Calculated properties

α-lithium aluminate
functional: GGA-PBEsol
remark: without LO-TO splitting
highest-frequency Γ mode without LO–TO splitting: 714 1/cm

double perovskite NaLaMgWO6 in C2/m, holes
functional: HSE06+SOC
largest ratio of power factor to scattering time at 300 K: 15 ×10¹⁰ W/(m K² s)
largest ratio of power factor to scattering time at 600 K: 20 ×10¹⁰ W/(m K² s)
largest ratio of power factor to scattering time at 900 K: 24 ×10¹⁰ W/(m K² s)

CsNa2CuCl4 in Cmcm
functional: r²SCAN+rVV10
size of the Na NMR quadrupolar coupling CQ: 0.816 MHz
Na NQR frequency ν_NQR (highest line): 0.410 MHz
EFG Vzz (Cu): -2.39 ×10²¹ V/m²
(Vxx − Vyy)/Vzz at the Cu site: 0.80
size of the Cu NMR quadrupolar coupling CQ: 12.7 MHz
Cu NQR frequency ν_NQR (highest line): 6.99 MHz

TaFeRuPt in Pmmm
functional: r²SCAN
unscreened Drude plasma frequency ħω_p: 4.71 eV
smallest eigenvalue of the unscreened plasma frequency tensor: 4.51 eV
energy of the lowest plasmon mode: 14.00 eV
solar absorptivity of the opaque material: 42 %
fraction of daylight transmitted by a 10-nm-thick film: 11 %
energy width ΔE of the hyperbolic window: 0.00 eV

BaLaPd2As2 in P-3m1
functional: GGA-PBEsol
average DOS within approximately ±0.2 eV of the Fermi level: 0.291 states/eV per atom
free-carrier plasma energy averaged over all directions: 3.341 eV
Drude ħω_p (ab-plane component): 4.066 eV
directionally averaged resistivity–mean free path product: 27.54 10⁻¹⁶ Ω m²
resistivity–mean free path product in the basal plane: 18.61 10⁻¹⁶ Ω m²

bilayer with MoSeS on top of PbI2
functional: r²SCAN+rVV10 with HSE06 band edges
CBM of MoSeS relative to PbI2: -0.0996 eV

C8H5LiO4 in P21/c
functional: r²SCAN+rVV10
linear pressure coefficient of Eg: -127 meV/GPa
calculated dE_g/d ln V: 2.19 eV
calculated volume deformation potential of the minimum direct band gap: 3.14 eV
inverse volume compressibility: 17.3 GPa

Ca3ZnAl3Ge2 in P31m, As replacing Ge (As_{Ge}), substituted fraction x = 1/6
functional: r²SCAN+SOC
average DOS within approximately ±0.4 eV of the Fermi level: 0.306 states/eV per atom

Sr6N3Cl2F in P-3m1
functional: r²SCAN
average net Bader charge per Sr atom: 1.44 e
average net Bader charge per N atom: -2.01 e
average net Bader charge per Cl atom: -0.87 e
average net Bader charge per F atom: -0.91 e

Zr2Co3Ni in R-3m
functional: r²SCAN+SOC
magnetocrystalline anisotropy constant: -0.95 MJ/m³
E_MCA: -0.17 meV per magnetic atom
spin contribution to the magnetization: 0.46 T

Tl2ZnV3F12 in C2/m
functional: r²SCAN+U
formation energy from the elements: -2.8 eV atom⁻¹

barium digermanide in Pnma, Sb replacing Ge (Sb_{Ge}), on the 4c site with fractional coordinates (0.42, 0.25, 0.59)
functional: r²SCAN with HSE06 band edges
transition level ε(0/1+) measured from the VBM: 0.93 eV
transition level ε(0/1+) measured down from the CBM: 0.06 eV

Nb2C in P-3m1, -3.6% uniaxial strain along [0001]
functional: GGA-PBEsol
wavenumber of the lowest-lying optical phonon at the Brillouin zone centre (negative if imaginary): 159.9 1/cm

CoPSe in Pbca, Sb on Se's site
functional: r²SCAN with HSE06 band edges
remark: further charges may be stable
transition level ε(1-/0) measured from the VBM: 0.01 eV
transition level ε(1-/0) measured down from the CBM: 1.45 eV

PdPtAuSn in F-43m
functional: r²SCAN
formation energy from the elements: -0.3 eV atom⁻¹

Ca5Ge3O11 in P-1
functional: r²SCAN+rVV10
B0: 78 GPa

Rb4Hf4SnO12 in P-3m1
functional: r²SCAN
D_calc: 7.47 g/cm^3
energy above the convex hull of competing phases: 16 meV atom⁻¹

V5Fe in Cmmm
functional: r²SCAN
wavenumber of the lowest-lying optical phonon at the Brillouin zone centre (negative if imaginary): 158.8 1/cm

Ba2SiSe3S in P2_1/m
functional: derived from diffusion Monte Carlo on cohesion (with LDA's fixed nodes) and from the RPA on formation and cohesion (on r²SCAN's orbitals)
amount by which the random phase approximation underestimates the cohesive energy: 0.19 eV atom⁻¹

C15H12ClF2N3O3 in P-1
functional: r²SCAN+rVV10
first-neighbor distance r(C–H): 1.08 Å
first-neighbor distance r(C–O): 1.22 Å
first-neighbor distance r(C–N): 1.31 Å
first-neighbor distance r(C–F): 1.34 Å
C–C nearest-neighbor distance: 1.37 Å
first-neighbor distance r(C–Cl): 1.79 Å

SrMnO3(100) deposited on TiO2(112) [I4_1/amd]
functional: r²SCAN+rVV10
separation work: 2.02 J/m2
minimum interfacial distance: 1.80 Å
interface dipole barrier: -0.25 eV

tantalum pentoxide in C2/m
functional: r²SCAN+rVV10
Δa/a (%) per 1% ΔV/V: 0.28
percent change in lattice parameter b per 1% change in volume: 0.33
per cent change in c-axis length for a unit-cell volume change of 1 per cent: 0.39

MnOF in C2/m
functional: r²SCAN+U and HSE06
high-frequency dielectric constant ε∞: 4.09
ε0 − ε∞: 5.57
RI: 2.02
optical anisotropy Δn: 0.601
below-bandgap Fresnel reflectance: 0.115
electronic polarizability αe: 4.05 Å³ per formula unit

FeCo2Rh in C2/m
functional: PET-OMat-S (machine-learned potential)
cell volume per atom: 12 Å³/atom

MnCoGe in P3m1
functional: r²SCAN
Mn-3d N(EF) per eV per Mn atom: 0.27
Co-3d N(EF) per eV per Co atom: 0.51
Ge-4s N(EF) per eV per Ge atom: 0.021
Ge-4p N(EF) per eV per Ge atom: 0.17

Ca2CuAlO5 in Ima2
functional: r²SCAN
remark: without LO-TO splitting
highest-frequency Γ mode without LO–TO splitting: 774 1/cm

HfCoNiSi3 in R3m, +0.5% biaxial strain in the (0001) plane
functional: r²SCAN
lattice strain perpendicular to the (0001) planes: -0.447 %

C5H11F3N2 in P-1
functional: r²SCAN+rVV10
cell volume per atom: 8 Å³/atom
experiment: volume = 8.90 Å³/atom (100 K, diffraction)

MoCr2(331) slab in Fd-3m, without spin polarization
functional: r²SCAN+rVV10
surface formation energy: 3.6 J/m2

BeHgMgS3 in Imm2
functional: HSE
remark: doubtful: it includes the strain energy of another functional's geometry
formation energy from the elements: -0.9 eV atom⁻¹

Zr2B in R3m
functional: rev-vdW-DF2
remark: doubtful: it includes the strain energy of another functional's geometry
formation energy from the elements: -0.5 eV atom⁻¹

AgCuPO4 in Pbca
functional: r²SCAN
C11: 87.0 GPa
C12: 68.2 GPa
C13: 57.2 GPa
C22: 121 GPa
C23: 62.5 GPa
C33: 108 GPa